Within GGA-PBEsol, orthorhombic WNb2Pt in Amm2 is found to have a D(E) averaged from about 0.2 eV below to about 0.2 eV above E_F of 0.997 states/eV per atom. MnCo2Ge in Fm-3m (-4.5% biaxial strain in the (001) plane, other dimensions held) was studied in r2SCAN meta-GGA, where its D(E) averaged from about 0.2 eV below to about 0.2 eV above E_F equals 0.266 states/eV per atom, its average band velocity magnitude at E_F equals 5.993 10⁵ m/s, its spin polarization near E_F equals 96.06 %, its maximum site-projected spin moment equals 3.102 μ_B, its E_strained − E_unstrained equals 78.26 meV/atom and its average in-plane stress (tensile positive) equals -27.16 GPa. As measured, unstrained MnCo2Ge (Fm-3m) has an ordered moment of 3.25 μB (for Mn, XMCD). Within DFT-LDA, rhombohedral FePd2Au in R-3m is found to have a D(E) averaged from about 0.2 eV below to about 0.2 eV above E_F of 0.636 states/eV per atom, an average band velocity magnitude at E_F of 4.992 10⁵ m/s, a spin polarization near E_F of -54.02 % and a maximum site-projected spin moment of 2.932 μ_B. Within GGA-PBEsol, Ba2Au2Sn in Immm (+1.5% biaxial strain in the (100) plane) is found to have a D(E) averaged from about 0.2 eV below to about 0.2 eV above E_F of 0.354 states/eV per atom, an E_strained − E_unstrained of 2.507 meV/atom and an average in-plane stress (tensile positive) of 0.905 GPa. Within GGA-PBEsol, the rhombohedral Sc4Ag2CuAl (11-20) surface in R-3m (thickness t = 11.8 Å) is found to have a D(E) averaged from about 0.2 eV below to about 0.2 eV above E_F of 0.966 states/eV per atom. Within LDA (VWN), delta-AuSn (uniaxially strained by -0.5% along [11-20]) is found to have a D(E) averaged from about 0.2 eV below to about 0.2 eV above E_F of 0.329 states/eV per atom and an average band velocity magnitude at E_F of 11.39 10⁵ m/s. Within WC, rhombohedral BaPtGe2 in R-3m is found to have a D(E) averaged from about 0.2 eV below to about 0.2 eV above E_F of 0.385 states/eV per atom and an average band velocity magnitude at E_F of 5.774 10⁵ m/s. Within r2SCAN meta-GGA, the tetragonal Y5RuIr4 (110) surface in P4/mmm (thickness t = 7.2 Å) (remark: doubtful) is found to have a D(E) averaged from about 0.2 eV below to about 0.2 eV above E_F of 0.577 states/eV per atom. L21 HfNi2Ga was studied in LDA+SOC, where its D(E) averaged from about 0.2 eV below to about 0.2 eV above E_F equals 0.694 states/eV per atom and its average band velocity magnitude at E_F equals 3.491 10⁵ m/s. Within r2SCAN meta-GGA, tetragonal Mg2ScCu3 in P4/mmm (in the unit cell of Mg2ScPd3) is found to have a D(E) averaged from about 0.2 eV below to about 0.2 eV above E_F of 0.395 states/eV per atom. Within GGA-PBEsol, rock-salt HgSe in Fm-3m is found to have a D(E) averaged from about 0.2 eV below to about 0.2 eV above E_F of 0.502 states/eV per atom and an average band velocity magnitude at E_F of 6.809 10⁵ m/s. Within r2SCAN meta-GGA, tetragonal Pu2SOBr2 in P-4m2 (remark: doubtful) is found to have a D(E) averaged from about 0.2 eV below to about 0.2 eV above E_F of 1.273 states/eV per atom and a spin polarization near E_F of 100 %. orthorhombic Al4NP2Sb in Amm2 (+3% shear, axes [010] and [001]) was studied in GGA-PBEsol, where its D(E) averaged from about 0.2 eV below to about 0.2 eV above E_F equals 0.185 states/eV per atom, its E_strained − E_unstrained equals 2.861 meV/atom and its σ_shear equals 1.603 GPa. Within r2SCAN meta-GGA, the monoclinic ScIrO4 (001) surface in P21/c (thickness t = 10.5 Å) is found to have a D(E) averaged from about 0.2 eV below to about 0.2 eV above E_F of 0.574 states/eV per atom. orthorhombic ordered Mg0.625Zn0.375 in Cmmm (in the unit cell of Mg5Au3) was studied in GGA-PBEsol, where its D(E) averaged from about 0.2 eV below to about 0.2 eV above E_F equals 0.338 states/eV per atom. tetragonal MgLaIrGe2 in I-4m2 (uniaxially strained by +3.6% along [001]) was studied in TPSS, where its D(E) averaged from about 0.2 eV below to about 0.2 eV above E_F equals 0.474 states/eV per atom, its E_strained − E_unstrained equals 10.08 meV/atom and its longitudinal stress in uniaxial tension (+) or compression (−) equals 4.516 GPa.